Calculated properties

crystal; symmetry; case; theory; result; observed
MgPtIn; F-43m; -; DFT-PBEsol; formation energy -0.56 eV/atom; -
Heusler TmAu2In; -; -; DFT-PBE; volume 21.0 Å³/atom; volume = 20.14 Å³/atom (diffraction)
Ge7C; C2/m, monoclinic; +1.5% (001) biaxial strain; DFT-PBEsol; volume 20.3 Å³/atom; -
Zr2NbCN2; P3m1, trigonal; -; PET-OMAD-S (machine-learned potential); "shear modulus (Hill average) 145.5 GPa; Young's modulus (Hill average) 364.8 GPa; elastic constant C11 423.3 GPa; elastic constant C12 137.8 GPa; elastic constant C13 176.7 GPa; elastic constant C33 394.0 GPa"; -
Cs3Cu3Sb2; P-3m1, trigonal; -; HSEsol; "theoretical least direct gap 2.24 eV; density 4.21 g/cm³; energy above competing phases 60 meV/atom"; -
AlGa2N2P; I-4m2, tetragonal; -; SevenNet-0 (machine-learned potential); volume 14.2 Å³/atom; -
Cs3RhO3; P-1, triclinic; -; DFT (r2SCAN); "density 5.49 g/cm³; cohesive energy 3.50 eV/atom"; -
Na3Ag3Sb2; P-3m1, trigonal; -; DFT-PBE; formation energy -0.23 eV/atom; -
ScMgGe; P-62m, hexagonal; -; DFT (r2SCAN); "density 4.00 g/cm³; energy above competing phases 69 meV/atom; cohesive energy 3.79 eV/atom; states at Fermi level 0.34 per eV per atom"; -
LiF; Fm-3m; -; DFT-PBEsol; electron effective mass 0.89 m_e; -
SrMgBiH; P3m1, trigonal; -; DFT-PBEsol; theoretical band gap 1.15 eV; -
ZnGeN2; R-3m; +1% biaxial strain in the (0001) plane; DFT-PBEsol; "elastic constant C33 401.7 GPa; elastic constant C44 50.39 GPa; energy relative to the unstrained cell 2.635 meV/atom; mean in-plane stress, positive in tension 5.085 GPa; Poisson's ratio (Hill average) 0.298; longitudinal speed of sound in a polycrystal 6.749 km/s"; -
Cs2AcSe2; R-3m; -; DFT (r2SCAN); "density 4.32 g/cm³; energy above competing phases 25 meV/atom; cohesive energy 3.65 eV/atom; states at Fermi level 0.51 per eV per atom"; -
TlAg5Te3; P21/m, monoclinic; -; DFT-PBE; formation energy -0.10 eV/atom; -
SbSBr; Pmmn, orthorhombic; -; r2SCAN+D4; volume 28.9 Å³/atom; SbSBr (Pnma): volume = 26.01 Å³/atom (diffraction)
tetragonal WSi2; I4/mmm, tetragonal; -0.5% (100) biaxial strain; MACE-MPA-0 (machine-learned potential); lowest optical phonon at the zone centre (negative if imaginary) 245.8 cm⁻¹; -